Computed values

Cu2AlInW4O16 (space group C2) / DFT-PBEsol / volume per atom: 11.0 Å³ per atom
Hg₂Fr₃F₇ (space group I4/mmm, no. 139) / DFT-r2SCAN / volume per atom: 21.7 Å³ per atom
CuHPO₄ (space group R-3, no. 148) / DFT-r2SCAN / volume per atom: 11.8 Å³ per atom; vs measured: volume = 11.81 Å³/atom (183 K, diffraction)
Al₂MgO₄ (space group R3m, no. 160), uniaxial strain ∥ [11-20]: -1.2% / DFT-HSE06 / volume per atom: 9.3 Å³ per atom; vs measured: unstrained Al2MgO4 (Fd-3m): volume = 9.45 Å³/atom (diffraction)
Cd₃PbSe₂Te₂ (space group Cm, no. 8) / DFT-HSE06 / volume per atom: 33.6 Å³ per atom
PdLaAs (space group P6₃/mmc, no. 194) / DFT-r2SCAN / volume per atom: 22.4 Å³ per atom
MgNiGe2O6 (space group C2/c) / r2SCAN+U / volume per atom: 10.8 Å³ per atom
Zn₃VNb₂Ti₆ (space group Cmmm, no. 65), -1.2% equibiaxial strain in (001) / DFT-HSE06 / volume per atom: 16.1 Å³ per atom
PuP4O12 (space group C2/m) / r2SCAN+U / volume per atom: 13.2 Å³ per atom
Li₃InAs₂O₈ (space group C2/m, no. 12) / DFT-r2SCAN / volume per atom: 11.0 Å³ per atom
Cs₂TeCl₄I₂ (space group I4/mmm, no. 139), pressure: 1.5 GPa / DFT-r2SCAN / volume per atom: 34.4 Å³ per atom
Sn₂Ir₂Ba (space group P4/nmm, no. 129) / DFT-r2SCAN / volume per atom: 23.3 Å³ per atom
CaMgTl2Al (space group I-4m2) / DFT-PBEsol / volume per atom: 25.1 Å³ per atom
Zn₂MgSe₂Te (space group Cm, no. 8) / DFT-PBEsol / volume per atom: 25.5 Å³ per atom
PtSrO₃ (space group Cmcm, no. 63) / DFT-PBEsol / volume per atom: 12.3 Å³ per atom
GaMgLa₂ (space group P4/mmm, no. 123) / DFT-r2SCAN / volume per atom: 28.7 Å³ per atom
Hg₂MgO₃ (space group Immm, no. 71) / N12 / volume per atom: 13.0 Å³ per atom
WLuSr₂O₆ (space group C2/m, no. 12) / r2SCAN+U / volume per atom: 13.7 Å³ per atom
Al₃CuLiNiY₃ (space group P-62c, no. 190), +2.4% equibiaxial strain in (0001) / DFT-PBEsol / volume per atom: 19.1 Å³ per atom
Pr₆N₃S₄Br (space group Pnma, no. 62) / DFT-r2SCAN / volume per atom: 23.2 Å³ per atom; vs measured: volume = 22.57 Å³/atom (diffraction)
YSi₂ (space group Fddd, no. 70) / BEEF-vdW / volume per atom: 19.1 Å³ per atom; vs measured: YSi2 (P6/mmm): volume = 17.53 Å³/atom (diffraction)
CuAsSe₄ (space group I-4, no. 82) / DFT-PBEsol / volume per atom: 24.0 Å³ per atom
W₂CdSrO₈ (space group I-4, no. 82) / TPSS / volume per atom: 13.8 Å³ per atom